Computed values

With PET-OMAD-S (machine-learned potential), we obtain for Ag1 Cu3 I4 in #215 a volume of 28.1 Å³ per atom.
Calculations on As1 Ga2 K1 Mn1 in #129 with DFT-PBE yield a volume of 21.8 Å³ per atom.
With r2SCAN+rVV10, we obtain for Na2ZrGeSe4 in P2/c a volume of 23.2 Å³ per atom.
Calculations on Ca1 Mg1 N2 Zn1 in #156 with BEEF-vdW yield a volume of 13.1 Å³ per atom.
With vdW-DF-cx, we obtain for B2 RuGa in Pm-3m a volume of 13.4 Å³ per atom. When it is measured, the volume is 13.64 Å³/atom (diffraction).
Calculations on Mn1 Si3 U1 in #107 with DFT (r2SCAN) yield a volume of 16.1 Å³ per atom.
Calculations on antifluorite Na2S in #225 (at 1.5 GPa) with DFT-PBEsol yield a volume of 22.0 Å³ per atom. In experiments on Na2S (Fm-3m) at ambient pressure, the volume is 23.39 Å³/atom (diffraction).
Calculations on Ga6 Y1 in #221 with TPSS yield a volume of 28.9 Å³ per atom. Experiment gives Ga6 Y1 (P4/nbm) a volume of 19.07 Å³/atom (diffraction).
With r2SCAN+rVV10, we obtain for ordered CaBr0.5Cl1.5 in #224 a volume of 25.9 Å³ per atom.
Calculations on ordered Hf0.5Ti0.5O2 in #11 (-2.4% (010) biaxial strain) with DFT-PBE yield a volume of 11.5 Å³ per atom.
With DFT (r2SCAN), we obtain for Ca12Ni2Sn3 in I4/mmm a volume of 30.3 Å³ per atom.
With r2SCAN+D4, we obtain for As1 H1 O2 in #33 a volume of 12.6 Å³ per atom.
With DFT (r2SCAN), we obtain for La4 P3 S2 Th1 in #139 a volume of 26.4 Å³ per atom.
Calculations on B2 C6 Li1 Y1 in #187 with DFT (r2SCAN) yield a volume of 9.9 Å³ per atom.
With DFT (r2SCAN), we obtain for Co2 Gd1 La1 O6 in #31 a volume of 10.9 Å³ per atom.
Calculations on Ac1 N1 O2 Si1 in #36 with DFT (r2SCAN) yield a volume of 14.5 Å³ per atom.
Calculations on RbZn4As3 in P4/mmm with DFT (r2SCAN) yield a volume of 22.5 Å³ per atom. As measured, RbZn4As3 (P4/mmm) has a volume of 22.52 Å³/atom (200 K, diffraction).
Calculations on Ag1 Al1 S2 in #156 with DFT (r2SCAN) yield a volume of 18.4 Å³ per atom. Experimentally, it has a volume of 18.14 Å³/atom (diffraction).
Calculations on Be9Te6Se2Br2 in P-4m2 with r2SCAN+rVV10 yield a volume of 21.6 Å³ per atom.
With DFT (r2SCAN), we obtain for O6 Se1 Sr2 Te1 in #11 a volume of 16.1 Å³ per atom.
Calculations on Ca2 N1 in #166 (at 3 GPa) with PET-OMAD-S (machine-learned potential) yield a volume of 21.7 Å³ per atom. When Ca2 N1 (R-3m) at ambient pressure is measured, the volume is 24.02 Å³/atom (298 K, diffraction).
Calculations on Fr1 O6 Ta1 U1 in #74 (ISPIN = 1) with DFT (r2SCAN) yield a volume of 17.6 Å³ per atom.
With PET-OMat-S (machine-learned potential), we obtain for δ-Pd2Al3 a volume of 16.3 Å³ per atom.
Calculations on BaIrGeH in P3m1 with DFT (r2SCAN) yield a volume of 20.7 Å³ per atom.
With DFT (r2SCAN), we obtain for ordered PbBr0.5Cl1.5 in #160 a volume of 30.0 Å³ per atom.
Calculations on Mg2AgRh in Fm-3m with DFT (LDA) yield a volume of 15.3 Å³ per atom.
Calculations on La1 Pd2 Sb2 in #129 with DFT (r2SCAN) yield a volume of 23.0 Å³ per atom.
With r2SCAN+SOC, we obtain for Cu1 Rh1 Ti1 W1 in #99 a volume of 14.3 Å³ per atom.
Calculations on Cd1 Cu2 La2 in #127 with DFT-PBEsol yield a volume of 23.1 Å³ per atom.
Calculations on Ag1 O3 Pd1 in #65 with DFT-PBEsol yield a volume of 11.6 Å³ per atom.
With r2SCAN+rVV10, we obtain for ordered MgBr1.5Cl0.5 in #166 (ISPIN = 1) a volume of 25.4 Å³ per atom.
Calculations on alpha-KTe with DFT (r2SCAN) yield a volume of 43.1 Å³ per atom. Experiment gives KTe (P-62m) a volume of 43.66 Å³/atom (diffraction).